First-principles data

Calculations on a neutral W vacancy in Sc2WO6 (P42/mnm) (W-rich) with r2SCAN meta-GGA yield a ΔEf of 16.08 eV. With r²SCAN+rVV10, we obtain for K2Ba3I8 (#12) a distance to the convex hull of 97 meV atom⁻¹, an atomisation energy per atom of 3.42 eV per atom, a crystallographic density Dx of 3.58 g/cc and a heat of formation with spin-orbit effects included of -1.858 eV per atom. With HSE06 hybrid DFT, we obtain for hexagonal cesium nickel trifluoride a calculated electronic band gap of 6.19 eV. Calculations on C7H10O5 (#1) (at 3 GPa) with rVV10 yield a calculated electronic band gap of 4.40 eV. With r2SCAN meta-GGA, we obtain for PdPtAg4 (#47) an absorption cross section per unit volume of a small sphere in water from 400 to 700 nm of 23 μm²/μm³ and an absorption cross section per unit volume of a small sphere in water from 700 to 1350 nm of 5.9 μm²/μm³. Calculations on BaIn2Sb (P4mm) with DFT (PBEsol) (remark: without LO-TO splitting) yield a highest-frequency Γ mode without LO–TO splitting of 133 1/cm. Calculations on O3-NaScO2 (#166) (+2.25% shear strain between [0001] and [1-100]) with DFT (PBEsol) yield an energy at which optical absorption first reaches 10 per micrometre of 4.695 eV, a reflectivity at 589 nm of 12.37 %, a refractive index at 589 nm of 2.085, an extinction coefficient κ (λ = 589 nm) of 0.000, a refractive index at 193 nm of 2.343 and an extinction coefficient κ (λ = 193 nm) of 0.880. With DFT (PBEsol), we obtain for TlSbF6 (thallium hexafluoroantimonate) (#12) (+1% biaxial strain in the (001) plane) a static k value of 7.4. With r2SCAN meta-GGA, we obtain for Hf3Ti2Sn3 (#193) a D(EF) with spin-orbit interaction of 0.53 per eV per atom. With r²SCAN with HSE06 band edges, we obtain for a V_O center in Ca(OH)Cl (calcium chloride hydroxide) (#186) (in the growth that favours it most) (remark: further charges may be stable) a defect formation energy of the +2 charge state for EF at the valence band edge of -3.06 eV, a defect formation energy of the 0 charge state for EF at the valence band edge of 1.87 eV, a defect formation energy of the -1 charge state for EF at the valence band edge of 8.84 eV and a defect formation energy of the -2 charge state for EF at the valence band edge of 16.34 eV. With r2SCAN meta-GGA, we obtain for Nd2AuP2O (C2/m) a n(Nd 5d) per atom summed over filled states of 1.7, an occupied Nd 5d band center relative to the Fermi level of -3.97 eV, a n(Au 5d) per atom summed over filled states of 9.5, an occupied Au 5d band center relative to the Fermi level of -5.70 eV, a n(P 3p) per atom summed over filled states of 3.8 and an occupied P 3p band center relative to the Fermi level of -3.55 eV. With r2SCAN meta-GGA, we obtain for Mg4AgIn3 (P4/mmm) a 4d-projected local density of states at the Fermi level per eV per silver atom of 0.028, a 5s-projected local density of states at the Fermi level per eV per indium atom of 0.12 and a 5p-projected local density of states at the Fermi level per eV per indium atom of 0.42. Calculations on B in place of Si at the interface of C54-TiSi2(111) on Si(001) (1.12×10¹⁴ per cm²) with HSE06 hybrid DFT (remark: another sort of site lies lower; a lone dopant may differ; an idealized interface; the same calculation in r2SCAN failed its lab check) yield an electron Schottky barrier height of 0.58 eV and a barrier height for hole injection from the contact of 0.57 eV. With r2SCAN meta-GGA, we obtain for a (110) slab of MnGe (manganese monogermanide) (#198) (top layer Ge, then MnGe) a local moment on the manganese atoms nearest the surface of 3.58 μ_B. With DFT (PBEsol), we obtain for Li3AuSe2 (#167) a lowest ω_opt(Γ) (< 0 if imaginary) of 43.89 1/cm, a mean high-frequency relative permittivity of 6.820, an orientationally averaged refractive index in the long-wavelength limit of 2.611 and an optical birefringence (extraordinary minus ordinary) of 0.665. With r²SCAN+rVV10, we obtain for La6SiSe3S2 (#12) an absorption cross section per unit volume of a small sphere in water from 400 to 700 nm of 21 μm²/μm³ and an absorption cross section per unit volume of a small sphere in water from 700 to 1350 nm of 20 μm²/μm³. With r2SCAN meta-GGA, we obtain for Co5Al2GeB2 (P4/mbm) a density of electronic states at εF of 0.30 per eV per atom. Calculations on a Zr_i center in La4Zr3O12 (#1) (in the growth that favours it most) with r²SCAN with HSE06 band edges yield a defect formation energy at mid-gap of -1.88 eV. Calculations on ordered RbEuSb0.5As0.5 (#99) with HSE06 hybrid DFT yield a calculated minimum vertical gap between the valence and conduction bands of 1.49 eV. With DFT-LDA, we obtain for ordered Mg0.5Zn0.5Se0.125Te0.875 (#25) a me* of 0.13 m₀. With r2SCAN meta-GGA, we obtain for the (211) surface of Ca3N2 (Ia-3) (remark: may be polar) a specific surface energy of 1.11 J/m^2. Calculations on Pd2Pt4In2B (#139) with r2SCAN meta-GGA yield a n(Pd 4d) per atom summed over filled states of 9.3, an occupied Pd 4d band center relative to the Fermi level of -3.42 eV, a n(Pt 5d) per atom summed over filled states of 9.0, an occupied Pt 5d band center relative to the Fermi level of -3.80 eV, a n(In 5s) per atom summed over filled states of 1.1 and an occupied In 5s band center relative to the Fermi level of -6.77 eV. With HSE06 hybrid DFT, we obtain for K2Cu2ThS4 (#12) a calculated minimum vertical gap between the valence and conduction bands of 2.09 eV, a crystallographic density Dx of 4.45 g/cc and an E_compound − E_competing phases of 2 meV atom⁻¹. In the lab, it shows an optical gap of 2.17 eV (at an unstated temperature, by optical spectroscopy). With r2SCAN meta-GGA, we obtain for Y3Ga5 (#63) a 4d-projected local density of states at the Fermi level per eV per yttrium atom of 0.72, a 4s-projected local density of states at the Fermi level per eV per gallium atom of 0.030 and a 4p-projected local density of states at the Fermi level per eV per gallium atom of 0.29.